{"formula": "LiCaCoF6 (lithium calcium cobalt fluoride)", "sg": "C2/c, No. 15", "xc": "r2SCAN+U", "energy separation to the next valence band of the same spin [eV]": 0.08}
{"formula": "Nb5VC3 (niobium vanadium carbide)", "sg": "P31m, No. 157", "xc": "r2SCAN", "magnetization M [Bohr magnetons per atom]": 0.00}
{"formula": "CaNi4Si2", "sg": "P42/mnm", "xc": "r2SCAN", "nearest-neighbour Ni–Si distance [angstrom]": 2.31, "nearest-neighbour Ca–Si distance [angstrom]": 2.78}
{"formula": "theta-tantalum nitride(10-10) surface", "sg": "P-6m2, No. 187", "case": "top layer Ta, then N", "xc": "r2SCAN", "work function [eV]": 5.55, "lab value": "TaN (phase not stated): work function 4.3 eV (film, approximate, gate metal)"}
{"formula": "Mg-Sn compound Mg7Sn", "sg": "P-6m2, No. 187", "case": "119Sn Mössbauer spectrum", "xc": "r2SCAN", "isomer shift at Sn nuclei (CaSnO3 or SnO2 standard) [mm/s]": 2.27, "quadrupole splitting ΔEQ of Sn [mm/s]": -0.28, "principal EFG component Vzz at the Sn site [×10²¹ V/m²]": 3.33, "electric field gradient asymmetry η at the tin nucleus": 0.00}
{"formula": "Sc4HfSb5 (scandium hafnium antimonide)", "sg": "Immm, No. 71", "xc": "r2SCAN+rVV10", "resistivity–mean free path product along the worst axis [×10⁻¹⁶ Ω m²]": 46.7}
{"formula": "BiAsO4", "sg": "P21/c", "case": "F on O's site, site 4e at 0.16 0.5 0.24, in the growth that favours it most", "xc": "r2SCAN with HSE06 band edges", "midgap formation energy [eV]": 0.60}
{"formula": "Ca-Ag-Ga-Al compound CaAg2GaAl", "sg": "Imm2, No. 44", "xc": "r2SCAN", "Drude plasma energy ħΩ_p [eV]": 5.98, "Fermi velocity vF (rms) [×10⁵ m/s]": 7.37, "ρλ [×10⁻¹⁶ Ω m²]": 11.4, "minimum unscreened plasma frequency [eV]": 5.65, "max. plasma freq. [eV]": 6.22, "resistivity–mean free path product along the best axis [×10⁻¹⁶ Ω m²]": 11.1}
{"formula": "C5H6N2S", "sg": "C2/c, No. 15", "xc": "r2SCAN+rVV10", "elastic stiffness constant C46 [GPa]": -3.6}
{"formula": "Zr6Co2Ru", "sg": "Immm", "case": "99Ru Mössbauer spectrum", "xc": "r2SCAN", "site-averaged isomer shift δIS (rel. to Ru metal) [mm/s]": 0.05}
{"formula": "CuUI6 (copper uranium iodide)", "sg": "C2, No. 5", "xc": "r2SCAN+rVV10", "magnetization M [Bohr magnetons per atom]": 0.00}
{"formula": "HgZnS2 (mercury zinc sulfide)", "sg": "Pna2_1, No. 33", "case": "biaxially strained by -1% in the (001) plane", "xc": "optB88-vdW", "mean atomic volume [Å^3/atom]": 23.2}
{"formula": "BiMg2MnO6 (bismuth magnesium manganese oxide)", "sg": "R3, No. 146", "xc": "HSE06", "max. abs. magnetic moment per Mn atom (within atomic spheres) [μB]": 2.63, "max. abs. magnetic moment per O atom (within atomic spheres) [μB]": 0.18, "max. abs. magnetic moment per Bi atom (within atomic spheres) [μB]": 0.10}
{"formula": "Sr3Ru4Ge4 (strontium ruthenium germanide)", "sg": "I-43m, No. 217", "xc": "r2SCAN", "colour parameter L*": 70, "a*": 6, "CIELAB b*": 3, "CIELAB chroma C*": 7}
{"formula": "Rb-Na-Ag-Bi compound RbNa3Ag2Bi2", "sg": "Pm, No. 6", "xc": "r2SCAN shifted to the HSE06 gap + SOC", "n∞": 3.55, "optical dielectric constant": 12.6, "refractive index at 589 nm": 3.63, "birefringence Δn at long wavelengths": 0.873, "birefringence (λ = 589 nm)": 1.379, "direct absorption edge (α = 1 μm⁻¹) [eV]": 0.66}
{"formula": "Mg-Y-Ag compound Mg5YAg6", "sg": "P2/m, No. 10", "case": "(001) surface, 21.3 Å thick film", "xc": "r2SCAN+D3(BJ)+SOC", "E_surf [J/m^2]": 1.19}
{"formula": "Na2CuSbS4", "sg": "Amm2, No. 38", "case": "biaxially strained by -3% in the (001) plane", "xc": "MACE-MPA-0 (machine-learned potential)", "remark": "doubtful: it relaxed to a cell whose proportions differ from the given one's by over 8%", "total energy per atom referenced to zero strain [meV per atom]": 3.248, "mean biaxial stress (tension positive) [GPa]": -0.629}
{"formula": "MnSb2O4", "sg": "P42/mbc", "xc": "r2SCAN+U", "absolute value of eQV_zz/h at the antimony nucleus [MHz]": 501, "frequency of the uppermost Sb NQR line [MHz]": 150}
{"formula": "FeSi-type ruthenium monosilicide", "case": "In_Si", "xc": "DD-RSH-CAM", "(1-/0) level relative to the valence band maximum [eV]": 0.01, "(1-/0) level's depth below the conduction band minimum [eV]": 0.49}
{"formula": "Na2HF", "sg": "R-3m, No. 166", "xc": "r2SCAN shifted to the HSE06 gap", "direct absorption edge (α = 1 μm⁻¹) [eV]": 6.23, "computed absorption onset energy minus bandgap [eV]": 1.45, "direct absorption edge (α = 10 μm⁻¹) [eV]": 6.27, "direct contribution to the absorption coefficient at 589 nm [per μm]": 0.00, "photovoltaic efficiency limit of a 0.5 μm film from direct optical transitions [%]": 0.0}
{"formula": "NbCoGe", "sg": "P63mc", "xc": "HSE06", "lowest optical phonon frequency at Γ (imaginary shown as negative) [cm⁻¹]": 138.9}
{"formula": "BaSrO8 (barium strontium oxide)", "sg": "P2/m, No. 10", "case": "(2,2) superlattice", "xc": "PBEsol", "remark": "doubtful: the cells may differ in a second way, such as a distortion that only some of them made, so their differences needn't come from the stated change", "density [g/cm^3]": 3.524, "mean nearest-neighbor separation [angstrom]": 1.613, "unit-cell parameter a [angstrom]": 6.502, "lattice constant b [angstrom]": 3.593, "length of lattice vector c [angstrom]": 14.32, "β (conventional cell) [°]": 96.29}
{"formula": "Mg2HfO4 (magnesium hafnium oxide)", "sg": "Fd-3m, No. 227", "case": "holes", "xc": "r2SCAN + SOC", "S (300 K, doping 1e+18 cm⁻³) [μV K⁻¹]": 764, "S (300 K, doping 1e+19 cm⁻³) [μV K⁻¹]": 565, "S (300 K, doping 1e+20 cm⁻³) [μV K⁻¹]": 368, "S (300 K, doping 1e+21 cm⁻³) [μV K⁻¹]": 178}
{"formula": "strontium amide", "sg": "P2_1/c, No. 14", "xc": "r2SCAN", "remark": "without LO-TO splitting", "top zone-centre optical mode [cm⁻¹]": 3463, "lab value": "Sr(NH2)2 (I41/amd): highest zone-centre phonon 3269 cm⁻¹ (IR spectroscopy)"}